Computed values

Calculations on Rb5SrNbP4 (Cc) with HSE06 yield a calculated minimum direct band gap of 1.73 eV and a calculated E$_g$^SOC of 1.64 eV.

Calculations on Ba1 Ge2 O5 (Cmce) with HSE06 yield a calculated minimum direct band gap of 3.97 eV, a crystal density of 6.12 g/cm³ and an energy above the lowest-energy combination of other phases of 59 meV atom⁻¹.

With HSE06, we obtain for Hg1 S1 Se1 Zn1 (R3m) a calculated minimum direct band gap of 1.19 eV.

With HSE06, we obtain for RbTlTi2O5 (P21/c) a calculated minimum direct band gap of 4.53 eV, a calculated E$_g$^SOC of 4.25 eV, a crystal density of 5.21 g/cm³ and an energy above the lowest-energy combination of other phases of 33 meV atom⁻¹.

Calculations on NiCm$_2$HfAs$_2$F$_4$ (P3m1) with HSE06 yield a calculated minimum direct band gap of 0.85 eV, a crystal density of 10.00 g/cm³ and an energy above the lowest-energy combination of other phases of 44 meV atom⁻¹.

Calculations on Hf2 Na2 Sn1 Te6 (C2/m) with r2SCAN+rVV10 yield a calculated minimum direct band gap of 1.27 eV and a calculated E$_g$^SOC of 0.95 eV.

Calculations on Br1 Ir1 Te2 (R3m) with r2SCAN+rVV10 yield a calculated minimum direct band gap of 1.37 eV and a calculated E$_g$^SOC of 0.12 eV.

With GW (G0W0 from r2SCAN), we obtain for I6 K2 O18 Pt1 (R$\bar{3}$) a calculated minimum direct band gap of 4.51 eV, a quasiparticle weight at the valence band maximum of 0.75, a quasiparticle weight at the conduction band minimum of 0.77, a calculated E$_g$^SOC of 4.34 eV and a calculated E$_g$^dir (with SOC) of 4.38 eV.

Calculations on C1 Cl2 Mo2 (P$\bar{3}$m1) with HSE06+D3 yield a calculated minimum direct band gap of 1.54 eV, a calculated E$_g$^SOC of 1.31 eV, a crystal density of 5.78 g/cm³ and an energy above the lowest-energy combination of other phases of 189 meV atom⁻¹.

Calculations on NpTa4O12 (I4/mmm) with r2SCAN yield a calculated minimum direct band gap of 1.59 eV and a calculated E$_g$^SOC of 1.27 eV.

With HSE06, we obtain for As2 S1 Sr4 (I$\bar{4}$2d) a calculated minimum direct band gap of 2.13 eV and a calculated E$_g$^SOC of 2.05 eV.

With r2SCAN+rVV10, we obtain for Ba2 Ga1 In1 Se5 (Cmc2$_1$) a calculated minimum direct band gap of 1.50 eV.

With HSE06+D3, we obtain for Te3 Y2 (Immm) a calculated minimum direct band gap of 1.75 eV, a calculated E$_g$^SOC of 0.57 eV, a crystal density of 5.67 g/cm³ and an energy above the lowest-energy combination of other phases of 74 meV atom⁻¹.

Calculations on Al2 Ge2 O7 (P2$_1$/c) with HSE06 yield a calculated minimum direct band gap of 5.46 eV and a calculated E$_g$^SOC of 5.46 eV.

Calculations on Hf2 Hg1 O16 Ta2 Zr3 (P1) with HSE06 yield a calculated minimum direct band gap of 4.17 eV.

Calculations on GeTeBr (C2/m) with HSE06 yield a calculated minimum direct band gap of 1.70 eV, a calculated E$_g$^SOC of 1.27 eV and a calculated E$_g$^dir (with SOC) of 1.57 eV.

Calculations on K2TlPuO6 (Fm-3m) with HSE06 yield a calculated minimum direct band gap of 2.10 eV.

With r2SCAN0, we obtain for Ag1 I3 O9 Pd1 (P$\bar{1}$) (on the r2SCAN structure) a calculated minimum direct band gap of 4.40 eV.

Calculations on Cs1 Se3 Y1 Zn1 (Cmcm) (on the r2SCAN+rVV10 structure) with HLE17 yield a calculated minimum direct band gap of 2.83 eV. When it is measured, the band gap is 2.41 eV ((010) face, optical).

With r2SCAN, we obtain for Cd1 O3 Pb1 (R$\bar{3}$) a calculated minimum direct band gap of 0.31 eV and a calculated E$_g$^SOC of 0.29 eV.

Calculations on C14H12N2O3 (Cc) with HSE06 yield a calculated minimum direct band gap of 2.69 eV and a calculated E$_g$^SOC of 2.69 eV.

Calculations on β-B$_2$O$_3$ (Cmc2$_1$) with r2SCAN yield a calculated minimum direct band gap of 9.66 eV.

Calculations on K1 Rb2 S4 U1 (P2/m) with HSE06 yield a calculated minimum direct band gap of 2.34 eV.

Calculations on Mg3 S4 V1 (P4/mmm) with HSE06 yield a calculated minimum direct band gap of 2.95 eV.